PBEsol predicts that NiAgCu3 [R3m] has an average DOS within approximately ±0.2 eV of the Fermi level of 0.500 states/eV per atom, a spin polarization near the Fermi level of -12.89 %, a polycrystalline shear modulus in the Voigt-Reuss-Hill approximation of 57.69 GPa, an aggregate Young's modulus Y (VRH) of 154.9 GPa, an elastic constant C11 of 268.1 GPa and an elastic constant C12 of 127.7 GPa. strained cells' stresses (r2SCAN+rVV10) gives NaAlSb4 [Pnma] (temperature: 600, bands: hse06, carriers: electrons, doping: 19) a P-wave modulus (AMSET input) of 48 GPa. r2SCAN+U+rVV10 gives MnH2Cl2 [C2/m] a convex hull distance ΔE_hull of 8 meV atom⁻¹ and a density ρ of 2.21 g cm⁻³. r2SCAN+rVV10 predicts that a-Ta0.5Nb0.35La0.15O2.35 (remark: a learned potential made the glass) has an isochoric specific heat capacity from harmonic phonons at 100 K of 0.152 J/g·K, an isochoric specific heat capacity from harmonic phonons at 150 K of 0.221 J/g·K, an isochoric specific heat capacity from harmonic phonons at 200 K of 0.274 J/g·K, an isochoric specific heat capacity from harmonic phonons at 250 K of 0.314 J/g·K, an isochoric specific heat capacity from harmonic phonons at 300 K of 0.344 J/g·K and an isochoric specific heat capacity from harmonic phonons at 400 K of 0.384 J/g·K. PBEsol gives MnTcF6 [Fm-3m] (FM state) (remark: doubtful) an orientationally averaged effective hole mass (harmonic average) of 1.120 m₀. r²SCAN predicts that CdO [R3m] (remark: without LO-TO splitting) has a highest optical phonon frequency at Γ of 459 cm⁻¹. When CdO (rocksalt, Fm-3m) is measured, the highest zone-centre phonon is 262 cm⁻¹ (infrared measurements). r2SCAN+D3(BJ) predicts that Sn2SiGe3 [I-4m2] (remark: doubtful: the gap is so narrow that the bands may be crossed or inverted) has a calculated band gap of 0.10 eV. r2SCAN + SOC gives holes in Al4Sb3As [P-43m] (remark: The undoped crystal's own electrons and holes change the coefficient by 10 μV/K or more up to 10¹⁸ per cm³ at 900 K, and the second set's often at heavier doping and lower temperature too. Those values hang on the gap, and on giving electrons and holes the same relaxation time. r2SCAN usually makes a gap too narrow. HSE06 gives these bands a gap of 1.23 eV) a S (300 K, doping 1e+18 cm⁻³) of 443 μV/K, a S (300 K, doping 1e+19 cm⁻³) of 250 μV/K, a S (300 K, doping 1e+20 cm⁻³) of 97 μV/K and a S (300 K, doping 1e+21 cm⁻³) of 33 μV/K. r²SCAN predicts that FePd4Ag [Pmmm] has a PDOS(EF) of iron 3d orbitals per eV per atom of Fe of 0.83, a PDOS(EF) of palladium 4d orbitals per eV per atom of Pd of 0.35 and a PDOS(EF) of silver 4d orbitals per eV per atom of Ag of 0.073. WC predicts that YAgS2 [C2/m] (remark: doubtful: it includes the strain energy of another functional's geometry) has an E_f of -1.37 eV per atom. r2SCAN+rVV10 gives TlPu2I6 [P-31m] an electron effective mass in the ab plane of 15 m₀ and a c-axis electron effective mass of 47 m₀. PBEsol gives brownmillerite Sr2In2O5 [Ima2] (+1.6% uniaxial strain along [100]) (remark: doubtful) a ⟨ε∞⟩ of 4.322 and a long-wavelength index of refraction (isotropic average) of 2.079. r2SCAN + SOC gives Sr2MgP2 [Cmc21] an intrinsic carrier density at 900 K of 3.1e+15 per cm³. r²SCAN gives Ti3Cu2Zn [P4/mmm] (remark: metallic, and in good metals electrons carry most of the heat) a ratio of bulk modulus to shear modulus of 2.55, a longitudinal wave speed cL of 5.61 km s⁻¹, a transverse wave speed cT of 2.85 km s⁻¹, a Debye-averaged speed of sound of 3.19 km s⁻¹, a T_Debye of 388 K and a minimum lattice contribution to the thermal conductivity of 1.0 W/m-K. r²SCAN gives Rh8Pd [I4/mmm] an E_f of 0.04 eV per atom. HSE06 predicts that the point defect N(Ga) in GaAl3N4 [Pm] has a (2+/+) charge transition level above the VBM of 1.16 eV, a (2+/+) charge transition level below the CBM of 3.77 eV, a (+/0) charge transition level above the VBM of 2.29 eV, a (+/0) charge transition level below the CBM of 2.64 eV, a (0/−) charge transition level above the VBM of 2.63 eV and a (0/−) charge transition level below the CBM of 2.30 eV. r²SCAN predicts that Ca on Ti's site in amorphous TiO2 (mean over sites) (remark: the same calculation in HSE06 failed its lab check; a learned potential made the glass) has a (0/−) charge transition level above the VBM of 1.39 eV, a (−/2−) charge transition level above the VBM of 0.51 eV and a (0/2−) charge transition level above the VBM of 0.95 eV. r²SCAN gives Ca3La3Si4 [Amm2] a PDOS(EF) of calcium 3d orbitals per eV per atom of Ca of 0.30, a PDOS(EF) of lanthanum 5d orbitals per eV per atom of La of 0.58, a PDOS(EF) of lanthanum 4f orbitals per eV per atom of La of 0.057 and a PDOS(EF) of silicon 3p orbitals per eV per atom of Si of 0.23. r2SCAN+rVV10 gives a film of tetragonal YSi2(001) on rhombohedral B6O(0001) (remark: this method failed a lab check: work of separation) a work of interfacial separation of 3.02 J m-2. r²SCAN predicts that Y2Co2GeSiC [Cm] has an elastic constant C11 of 238 GPa, an elastic constant C12 of 49.9 GPa, an elastic constant C13 of 56.1 GPa, an elastic constant C22 of 238 GPa, an elastic constant C23 of 104 GPa and an elastic constant C33 of 206 GPa. r2SCAN + SOC gives electrons in Bi2Sb2S3 [R-3m] (remark: The undoped crystal's own electrons and holes change the coefficient by 10 μV/K or more up to 10¹⁸ per cm³ at 300 K, up to 10¹⁹ at 600 K and up to 10²⁰ at 900 K, and the second set's often at heavier doping and lower temperature too. Those values hang on the gap, and on giving electrons and holes the same relaxation time. r2SCAN usually makes a gap too narrow. HSE06 gives these bands a gap of 0.20 eV) a (S²σ/τ)_max at T = 300 K of 19 ×10¹⁰ W/(m K² s), a (S²σ/τ)_max at T = 600 K of 44 ×10¹⁰ W/(m K² s) and a (S²σ/τ)_max at T = 900 K of 57 ×10¹⁰ W/(m K² s). r2SCAN+D4 predicts that Y8C3 [R-3m] has an E_f of -0.30 eV per atom. r²SCAN predicts that Cu4Zn2SiGeS8 [Pm] (using the Cu4Cd2SiGeS8 cell parameters) has a lowest ω_opt(Γ) (< 0 if imaginary) of 65.29 cm⁻¹. r²SCAN gives Y4InGe3 [Pmm2] a bulk modulus B of 79 GPa.